First-principles data

RaPaO2N [P4/mmm]
functional: DFT-r2SCAN
n(N 2p) per atom summed over filled states: 4.0
normalized first moment of the occupied N 2p projected density of states about the VBM: -1.83 eV

Be4Al5V3O16 [Pm]
functional: r²SCAN+U
remark: the magnetic order is undecided
net magnetization: 0.07 μB/atom

RbMoF6 [R-3]
functional: HSE03
average volume per atom: 17.7 Å^3/atom

SrZn2N2 [P-3m1], at T = 600 K
functional: DFT-r2SCAN
percentage ratio of third-order to harmonic forces under classical thermal sampling: 28
percentage share of four-phonon interactions in the scattering of heat-conducting phonons: 14
percentage contribution of tunneling to thermal conductivity: 9

Mn2IrO6 [Pnnm]
functional: r²SCAN+U
mean Bader effective charge QB of Mn: 1.98 e
mean Bader effective charge QB of Ir: 1.92 e
mean Bader effective charge QB of O: -0.98 e

SrLaAu2 [P4/mmm]
functional: DFT-r2SCAN
minimum La–Au interatomic distance: 3.27 Å
minimum Sr–Au interatomic distance: 3.27 Å

BaGd2Te4 [Pnma]
functional: r²SCAN+rVV10
energy above hull (E_hull): 0.0 meV atom⁻¹
energy of cohesion: 4.79 eV atom⁻¹
calculated density: 6.35 g cm⁻³
energy of formation including the spin-orbit interaction: -1.810 eV atom⁻¹

Nb3WSeTe7 [Cm], antimony dopant on a niobium site (site 2 of 3), sublattice concentration 1/9
functional: BEEF-vdW
remark: doubtful: it includes the strain energy of another functional's geometry
substitution energy: 2.81 eV

Zr3RuCu [Cmcm]
functional: DFT-r2SCAN
absorptive part of the interband relative permittivity at 3 eV: 15
absorptive part of the interband relative permittivity at 5 eV: 12

C18H12CoN2S2 [P2_1/c]
functional: r²SCAN+rVV10
linear pressure coefficient of Eg: -77.2 meV/GPa
calculated dE_g/d ln V: 1.27 eV
calculated hydrostatic deformation potential of the lowest direct gap (dE/d ln V): 1.17 eV
d ln M/d ln V: 0.06
modulus of hydrostatic compression: 16.4 GPa

InAlN2 [Pna2_1]
functional: DFT-r2SCAN
specific heat capacity at room temperature: 0.410 J/g·K

hafnon (HfSiO4), (001) plane strained biaxially by +3%
functional: DFT-r2SCAN
average volume per atom: 11.2 Å^3/atom
experiment: unstrained HfSiO4 (I41/amd): volume = 10.73 Å³/atom (diffraction)

Cmc21 HfGeTe4(010) on F-43m GaN(110)
functional: r²SCAN+rVV10
W_sep: 0.35 J m-2
shortest nearest-neighbor distance across the interface: 2.14 Å
dipole-induced potential shift at the interface: -0.24 eV

TiF4 [P-1]
functional: r²SCAN+rVV10 and r²SCAN
hole polaron coupling constant (Froehlich alpha): 10.5
average energy of the polar longitudinal-optic modes: 59 meV

NaCl-type HoBi, conduction-band electrons
functional: DFT-HSE06
largest ratio of power factor to scattering time at room temperature: 1.0 ×10¹⁰ W/(m K² s)
largest ratio of power factor to scattering time at 600 K: 4.1 ×10¹⁰ W/(m K² s)
largest ratio of power factor to scattering time at 900 K: 8.9 ×10¹⁰ W/(m K² s)

SrIr2O6 [P-31m], temperature: 300
functional: Boltzmann equation in PET-OMat, on a structure that the potential relaxed and DFT didn't
mean frequency-normalised phonon linewidth at room temperature from MLIP-based Boltzmann transport: 1.29 %
ratio of coherences' conductivity κC to total lattice thermal conductivity at room temperature (Boltzmann equation, machine-learned force field): 2.39 %
relative weight of the four-phonon channel in the scattering of phonons that carry heat, from MLIP-based Boltzmann transport at room temperature: 8.0 %
phonon MFP at 50% of cumulative κL at room temperature from the Boltzmann transport equation with an MLIP: 31.3 nm

CuFeCl5 [P-1]
functional: DFT-HSE06
max abs(m) in Fe atomic spheres: 3.90 Bohr magnetons
max abs(m) in Cu atomic spheres: 0.65 Bohr magnetons
max abs(m) in Cl atomic spheres: 0.17 Bohr magnetons

Sc6SeO12 [R-3]
functional: DFT-r2SCAN
m* of holes parallel to the (001) plane: 4.9 mₑ
m*h,∥c: 6.2 mₑ

Ca2HfWO6 [P2_1/c]
functional: r²SCAN+U and HSE06
ε(0): 21.1

PdPt5Cu6 [P2/m]
functional: DFT-r2SCAN
volume-normalised absorption cross-section of a small spherical particle in water over 400–700 nm: 18 μm²/μm³
volume-normalised absorption cross-section of a small spherical particle in water over 700–1350 nm: 3.8 μm²/μm³

Ag3Sc3ZrS8 [R-3m], valence-band holes
functional: HSE06 + spin-orbit coupling
largest ratio of power factor to scattering time at room temperature: 32 ×10¹⁰ W/(m K² s)
largest ratio of power factor to scattering time at 600 K: 63 ×10¹⁰ W/(m K² s)
largest ratio of power factor to scattering time at 900 K: 87 ×10¹⁰ W/(m K² s)

Sr3Ga3SbSi2O14 [P321]
functional: DFT-r2SCAN
frequency of the strongest Raman-active phonon: 557 cm^-1
percent area of the most intense Raman band: 36
scattering efficiency per unit path length and solid angle of the strongest Raman peak: 59 ×10⁻⁹ per cm per sr
differential Raman cross section per unit volume summed over all lines: 160 ×10⁻⁹ per cm per sr
average electronic dielectric constant: 3.10

RuSbS [P2_1/c]
functional: DFT-r2SCAN
specific heat capacity at room temperature: 0.265 J/g·K

Zr2MoGe6 [C222]
functional: DFT-r2SCAN
mean Bader effective charge QB of Zr: 1.39 e
mean Bader effective charge QB of Mo: 0.40 e
mean Bader effective charge QB of Ge: -0.53 e